Calculated properties

Within r2SCAN+rVV10, a-La0.29Hf0.26Al0.24Zr0.21O1.583N0.101 (remark: a learned potential made the glass; this method failed its lab check; its conductivities tend to be low) is found to have a Allen-Feldman thermal conductivity (100 K) of 0.384 W/(m K), a Allen-Feldman thermal conductivity (150 K) of 0.534 W/(m K), a Allen-Feldman thermal conductivity (200 K) of 0.647 W/(m K), a Allen-Feldman thermal conductivity (250 K) of 0.729 W/(m K), a Allen-Feldman thermal conductivity (400 K) of 0.860 W/(m K) and a Allen-Feldman thermal conductivity (500 K) of 0.900 W/(m K). Within HSE06+SOC, negative charge carriers (e⁻) in CdGa4Sb4Se (R3m) is found to have a Seebeck coefficient at 600 K (doping 1e+18 per cm³) of -255 μV/K, a Seebeck coefficient at 600 K (doping 1e+19 per cm³) of -150 μV/K and a Seebeck coefficient at 600 K (doping 1e+20 per cm³) of -123 μV/K. marcasite-type CrSb2 was studied in PBEsol, where its lattice constant a equals 5.959 Å, its lattice constant b equals 6.793 Å and its lattice constant c equals 3.246 Å. Measurements on it find a = 6.028, b = 6.874, c = 3.272 Å (powder, on the paper's own axes). the cobalt oxide Co2O (Pnnm) was studied in PBEsol (remark: doubtful), where its formation energy equals -0.16 eV per atom. Within r2SCAN, CaLa2Ag2Al7 (R-3m) is found to have a resistivity times mean free path along worst axis of 26.2 ×10⁻¹⁶ Ω m². Within r2SCAN+rVV10, C6H8N2 (P21/c) (remark: without LO-TO splitting) is found to have a highest zone-center phonon of 3127 cm⁻¹. Within r2SCAN+rVV10, amorphous Al59Y29Hf12 oxide (remark: a learned potential made the glass) is found to have a harmonic heat capacity (100 K) of 0.181 J/(g K), a harmonic heat capacity (150 K) of 0.291 J/(g K), a harmonic heat capacity (200 K) of 0.383 J/(g K), a harmonic heat capacity (250 K) of 0.454 J/(g K), a harmonic heat capacity (300 K) of 0.509 J/(g K) and a harmonic heat capacity (400 K) of 0.583 J/(g K). The (110) face of copper gallium germanide CuGaGe (F-43m) (8.2 Å thick film) was studied in r2SCAN, where its work function equals 4.57 eV. the barium strontium telluride BaSr3Te4 (Pm-3m) was studied in r2SCAN+rVV10, where its shear modulus equals 21.8 GPa, its Young's modulus equals 54.2 GPa, its Poisson ratio equals 0.24, its density equals 4.88 g/cm³, its hydrostatic bulk modulus equals 35.4 GPa and its universal anisotropy index equals 1.2. intermetallic Sc6HfIn5 (Immm) was studied in r2SCAN, where its electrons per atom (filled shells, In 5p) equals 2.5 and its band centre from the Fermi level (filled shells, In 5p) equals -2.39 eV. intermetallic Zr3CuZn8 (R3m) was studied in r2SCAN, where its magnetic moment equals 0.16 μB per atom. Ho2(C2O4)(HPO3)2·4H2O (P-1) was studied in r2SCAN, where its elastic constant (C45) equals -4.7 GPa, its elastic constant (C46) equals 0.2 GPa and its elastic constant (C56) equals 1.5 GPa. intermetallic FeNiPt (Cc) was studied in r2SCAN, where its nearest neighbours (Fe–Ni) equals 2.55 Å and its nearest neighbours (Ni–Pt) equals 2.57 Å. Within r2SCAN, Sr3V2H2O5 (Immm) (at 300 K) is found to have a lattice thermal conductivity of 8.0 W/(m K), an isotopically pure lattice thermal conductivity of 8.0 W/(m K), a lattice thermal conductivity in 100 nm grains of 4.9 W/(m K), a lattice thermal diffusivity of 3.2 mm²/s, an isochoric heat capacity of 2.48 MJ/(m³ K) and a heat capacity weighted anharmonic linewidth percent of frequency of 1.8. Within r2SCAN, V3Co3Ga2 (R3m) is found to have a shear modulus of 91 GPa and a Young's modulus of 234 GPa. Within HSE06, LaTlSeTe (P-6m2) is found to have a volume of 35.2 Å³ per atom. intermetallic Mg2Ga (Pnma) was studied in r2SCAN, where its states at the Fermi level per eV per atom of its element (Ga 4s) equals 0.073 and its states at the Fermi level per eV per atom of its element (Ga 4p) equals 0.53. Within r2SCAN+rVV10, C8H24Cl2N2Si4 (P21/c) is found to have a volume of 10.7 Å³ per atom. Within r2SCAN, the tantalum vanadium chromium nitride Ta3VCrN5 (R3m) is found to have a density of 11.74 g/cm³, a mean distance to the nearest neighbour of 2.125 Å, a lattice constant a of 3.098 Å, a lattice constant c of 36.53 Å and a mean distance from the Ta site to its 6 nearest neighbours of 2.181 Å. YScPt4Si2 (Amm2) was studied in r2SCAN, where its states at the Fermi level equals 0.26 per eV per atom. Ti4AuInC2 (P-6m2) was studied in PBEsol, where its lowest optical phonon at the zone centre (negative if imaginary) equals 50.58 cm⁻¹, its resistivity from phonons at 300 K (in the basal plane) equals 38.46 μΩ cm, its resistivity from phonons at 300 K (along c) equals 145.4 μΩ cm, its electron-phonon coupling constant λ equals 0.878 and its electrons' mean free path at 300 K equals 4.527 nm. the barium manganese hafnium oxide Ba4Mn3HfO12 (R-3m) was studied in HSE06, where its sizes of the largest moments within atomic spheres (Mn) equals 2.60 μB. A hydrogen interstitial defect (H_i) in potassium aluminum arsenide K3Al2As3 (P21/m) was studied in r2SCAN+rVV10 with HSE06 band edges, where its transition level above valence band (+1/-1) equals 1.01 eV and its transition level below conduction band (+1/-1) equals 1.08 eV. intermetallic CuIn (P-1) (using the AuIn cell parameters) was studied in PBEsol, where its mean distance to the nearest neighbour equals 2.785 Å and its mean distance from the Cu site to its 9 nearest neighbours equals 2.854 Å. Within r2SCAN+rVV10, SmAg(C2O4)(SO4)·2H2O (P21/c) is found to have an electrons per atom (filled shells, C 2p) of 1.8, a band centre from the valence band top (filled shells, C 2p) of -7.33 eV, an electrons per atom (filled shells, S 3p) of 1.2, a band centre from the valence band top (filled shells, S 3p) of -7.26 eV, an electrons per atom (filled shells, O 2p) of 4.8 and a band centre from the valence band top (filled shells, O 2p) of -4.32 eV. Within PBEsol, the cadmium tin oxide CdSn2O5 (Cmcm) is found to have a lowest optical phonon at the zone centre (negative if imaginary) of 63.90 cm⁻¹. the barium palladium platinum hydride Ba2PdPtH8 (C2/m) was studied in r2SCAN+SOC, where its volume equals 14.3 Å³ per atom. Within r2SCAN, intermetallic Ta2RuAl3 (P63/mmc) is found to have a density of states within about 0.4 eV of the Fermi level of 0.607 states/eV per atom. Within r2SCAN+rVV10, the sodium lead protactinium selenide Na2Pb3PaSe6 (C2/m) is found to have a nearest neighbours (Pa–Se) of 2.86 Å, a nearest neighbours (Na–Se) of 3.00 Å and a nearest neighbours (Pb–Se) of 3.00 Å. Within PBEsol, the gallium iron tantalum oxide GaFeTa2O8 (Cm) is found to have a volume of 12.6 Å³ per atom. Within PBEsol+SOC, neutral antisite magnesium on the niobium sublattice (Mg_Nb) (site 1 of 2) in magnesium zirconium niobium oxide MgZrNb2O8 (C2) (cell size N_atoms = 24) is found to have a net spin moment of the cell of 2.998 μB, a largest spin moment on one atom of 0.565 μB and a largest orbital moment on one atom, in size of 0.003 μB. Within r2SCAN, the strontium manganese nickel arsenide SrMnNiAs2 (I-4m2) is found to have a shear modulus of 27.5 GPa, a Young's modulus of 71.6 GPa, a Poisson ratio of 0.30, a density of 5.89 g/cm³, a hydrostatic bulk modulus of 58.7 GPa and a universal anisotropy index of 0.62.